Simulation summary

| Formula | Space group | Case | Functional | Result | measured |
|---|---|---|---|---|---|
| γ-TiAl | P4/mmm | pressure: 15 GPa | PBEsol | lattice constant a 2.701 Å; lattice constant c 3.904 Å; density 4.363 g/cm³; mean distance to the nearest neighbour 2.701 Å; shortest distance from Al to its first shell of neighbours 2.701 Å; longest distance from Al to its first shell of neighbours 2.731 Å | TiAl (tetragonal P4/mmm): a = 2.826, c = 4.074 Å (phase in multiphase Dy-doped Ti-Al alloy, XRD Rietveld refinement); TiAl (γ, P4/mmm) at ambient pressure: density 3.83 g/cm³ |
| rhombohedral GeTe | - | pressure: 1 GPa | r²SCAN | lattice constant a 4.167 Å; lattice constant c 10.79 Å; density 6.146 g/cm³; mean distance to the nearest neighbour 2.810 Å; shortest distance from Ge to its first shell of neighbours 2.810 Å; longest distance from Ge to its first shell of neighbours 3.223 Å | GeTe (R3m) at ambient pressure: density 6.2 g/cm³; GeTe (rhombohedrally distorted NaCl type, R3m) at ambient pressure: a = 4.19, c = 10.6 Å |
| InGaO3 II | - | -1.6% [0001] uniaxial strain | PBEsol | lattice constant a 3.346 Å; lattice constant c 11.87 Å; density 6.709 g/cm³; mean distance to the nearest neighbour 1.986 Å; shortest distance from Ga to its first shell of neighbours 1.932 Å; longest distance from Ga to its first shell of neighbours 1.940 Å | unstrained InGaO3 (P63/mmc): a = 3.31, c = 12.039 Å (database record of J. Inorg. Nucl. Chem. 30) |
| rhombohedral AlBAs2 | R3m | Ge_B center, 1/7 substitution | PBE | lattice constant a 3.793 Å; lattice constant c 18.76 Å; mean distance from the doped site to its 4 nearest neighbours 2.572 Å; change in volume per atom 4.174 % | - |